First-principles data

Task: estimate the DFT-PBEsol result for Nb<sub>2</sub>Ta<sub>2</sub>CN [P3m1, trigonal] ((11-20) biaxial strain, ε = +1%).
Answer: mean atomic volume 13.7 A^3/atom

Experiment gives SrGeO3 (C2/c) a volume of 15.91 Å³/atom (293 K, diffraction).
Q: What does AFQMC give for SrGeO<sub>3</sub> [Pm-3m, cubic] (using the r²SCAN-relaxed structure) (remark: in a supercell of 10 atoms, carried to the infinite crystal by the RPA)?
A: The mean atomic volume is 11.0 A^3/atom.

Q: What does DFT-r2SCAN give for Ti5WAl4 [P4/mmm]?
A: The mean atomic volume is 16.1 A^3/atom.

Experimentally, CeNaP2Se6 (P21/c) has a volume of 25.52 Å³/atom (293 K, diffraction).
Q: What does r2SCAN+rVV10 give for CeNaP<sub>2</sub>Se<sub>6</sub> [P2<sub>1</sub>/c, monoclinic]?
A: The mean atomic volume is 25.2 A^3/atom.

Task: estimate the DFT-PBEsol result for ZnNi<sub>2</sub>Sc<sub>2</sub> [Immm, orthorhombic] ((010) biaxial strain, ε = -0.75%).
Answer: mean atomic volume 15.2 A^3/atom

Q: What does DFT-r2SCAN give for In<sub>9</sub>Ag<sub>2</sub>La<sub>3</sub> [Immm, orthorhombic]?
A: The mean atomic volume is 25.8 A^3/atom.

Q: What does r2SCAN+rVV10 give for NH<sub>4</sub>BeCl<sub>3</sub> [P1, triclinic]?
A: The mean atomic volume is 13.6 A^3/atom.

Task: estimate the r2SCAN+U+rVV10 result for MnLi<sub>3</sub>Na<sub>3</sub>Br<sub>8</sub> [R-3m, rhombohedral].
Answer: mean atomic volume 24.1 A^3/atom

Q: What does DFT-r2SCAN give for Tb2FeC4 [Ibam]?
A: The mean atomic volume is 13.0 A^3/atom.

Q: What does DFT-r2SCAN give for Nb3W5 [Im-3m]?
A: The mean atomic volume is 16.5 A^3/atom.

Task: estimate the DFT-r2SCAN result for Sc2Hf3Co2 [P-1].
Answer: mean atomic volume 19.1 A^3/atom

As measured, AuSb2 (Fm-3m) has a volume of 24.57 Å³/atom (diffraction).
Task: estimate the r2SCAN+rVV10 result for AuSb<sub>2</sub> [Cmcm, orthorhombic].
Answer: mean atomic volume 24.6 A^3/atom

Q: What does optPBE-vdW give for PtPdFe<sub>2</sub>Mn<sub>2</sub> [P2/m, monoclinic] (remark: not the ground state)?
A: The mean atomic volume is 14.2 A^3/atom.

Q: What does r2SCAN+rVV10 give for CuGa2Se3Cl [Cm]?
A: The mean atomic volume is 23.6 A^3/atom.

Q: What does vdW-DF3-opt2 give for Ta<sub>2</sub>KTe<sub>4</sub> [C2/m, monoclinic]?
A: The mean atomic volume is 29.3 A^3/atom.

Q: What does DFT-r2SCAN give for HgRbCO<sub>3</sub>F [P-6m2, hexagonal]?
A: The mean atomic volume is 15.4 A^3/atom.

Task: estimate the DFT-r2SCAN result for ZnPt<sub>7</sub> [Fm-3m, cubic].
Answer: mean atomic volume 15.0 A^3/atom

Q: What does DFT-r2SCAN give for GdNaP<sub>4</sub>O<sub>12</sub> [P2<sub>1</sub>/c, monoclinic]?
A: The mean atomic volume is 12.8 A^3/atom.

Task: estimate the DFT-r2SCAN result for InZn<sub>3</sub>CuS<sub>5</sub> [P1, triclinic].
Answer: mean atomic volume 20.2 A^3/atom

Task: estimate the DFT-PBEsol result for Co<sub>8</sub>Rh [I4/mmm, tetragonal].
Answer: mean atomic volume 10.8 A^3/atom

In the lab, C8H8Cl2CuNO2 (P-1) shows a volume of 11.24 Å³/atom (296 K, diffraction).
Q: What does r2SCAN+rVV10 give for C<sub>8</sub>H<sub>8</sub>Cl<sub>2</sub>CuNO<sub>2</sub> [P-1, triclinic]?
A: The mean atomic volume is 10.8 A^3/atom.

Task: estimate the r2SCAN+rVV10 result for CaH<sub>3</sub>SBr<sub>3</sub> [Cm, monoclinic].
Answer: mean atomic volume 21.5 A^3/atom

Task: estimate the DFT-HSE06 result for Pt<sub>3</sub>IrCa<sub>2</sub> [R-3m, rhombohedral].
Answer: mean atomic volume 18.4 A^3/atom

Task: estimate the DFT-r2SCAN result for Pd<sub>4</sub>MnCa<sub>2</sub>As<sub>3</sub> [P-4m2, tetragonal].
Answer: mean atomic volume 18.8 A^3/atom